tetragonal ordered Hg0.5Cd0.5S2C2N2 [I-4, no. 82] was studied in HSE, where its calculated band gap equals 3.60 eV. Measurements on it find a band gap of 3.27 eV. demicheleite-(Cl) (BiSCl) [Pnma, no. 62] was studied in HSE, where its calculated band gap equals 2.52 eV. Experimentally, it has a band gap of 1.89 eV (SbSI type). Within HSE06@PBE, LaLuO3 [C2/m] (+2% uniaxial strain along [100]) is found to have a calculated band gap of 5.70 eV. As measured, unstrained LaLuO3 (perovskite, Pnma) has an optical gap of 5.6 eV. triclinic LiPbBO3 [P-1, no. 2] was studied in HSE, where its calculated band gap equals 4.16 eV. Within HSE, Ruddlesden-Popper Sr2TiO4 (at 8 GPa) is found to have a calculated band gap of 3.59 eV. In experiments on Sr2TiO4 (I4/mmm) at ambient pressure, the band gap is 3.5 eV (powder, UV-Vis against BaSO4). Li2GeTeO6 [R3] was studied in HSE, where its calculated band gap equals 5.26 eV. Experimentally, Li2GeTeO6 (R3) has a band gap of 4.65 eV (powder, diffuse reflectance). antifluorite Na2S (+1% biaxial strain in the (001) plane) was studied in HSE06@PBE, where its calculated band gap equals 3.43 eV. orthorhombic CaLaPtGe [Amm2, no. 38] was studied in r²SCAN, where its calculated band gap equals 0.00 eV. Within r²SCAN, rhombohedral K3GdCu2S4 [R-3m, no. 166] is found to have a calculated band gap of 0.70 eV. Within r²SCAN, TlTcO4 [I41/a] is found to have a calculated band gap of 2.52 eV. Within DD-r2SCANH with spin-orbit coupling, Ba2PH [R-3m] is found to have a calculated band gap of 2.29 eV. Within r2SCAN+rVV10, AuCl [Cmme] is found to have a calculated band gap of 1.92 eV. rhombohedral ordered Na0.5Li0.5VO3 [R3, no. 146] was studied in GW (G0W0 from r2SCAN), where its calculated band gap equals 3.97 eV. Within HSE06@PBE, cubic ordered Na0.75Li0.25F [Pm-3m, no. 221] is found to have a calculated band gap of 8.88 eV. wurtzite GaN [P63mc] was studied in GW (G0W0 from PBE), where its calculated band gap equals 3.12 eV. Experimentally, it has a band gap of 3.4 eV (wurtzite, at Γ). Within r²SCAN, orthorhombic Li3AgTe2 [Ibam, no. 72] is found to have a calculated band gap of 2.39 eV. rhombohedral Cs2BiReO6 [R3m, no. 160] was studied in HSE, where its calculated band gap equals 3.20 eV. Within GW (G0W0 from PBE), rhombohedral ScAlCl6 [R-3, no. 148] is found to have a calculated band gap of 5.53 eV. Within HSE, trigonal LuTiTaO6 [P3, no. 143] is found to have a calculated band gap of 5.07 eV. Within GGA-PBE, Cs2As2N [Fmmm] is found to have a calculated band gap of 0.55 eV. tetragonal Na3Br [P4/nmm, no. 129] was studied in r2SCAN+rVV10, where its calculated band gap equals 0.00 eV. orthorhombic ordered Ge0.75Si0.25O2 [Immm, no. 71] was studied in GW (G0W0 from PBE), where its calculated band gap equals 4.04 eV. PbMn2O4 [P21/m] was studied in r2SCAN+U+rVV10, where its calculated band gap equals 1.05 eV. Within HSE, tetragonal DyOBr [P4/nmm, no. 129] (remark: 4f levels left out) is found to have a calculated band gap of 5.64 eV. In experiments on DyOBr (P4/nmm), the optical gap is 5.41 eV (tetragonal layered, DyOCl-type, powder, diffuse reflectance spectroscopy).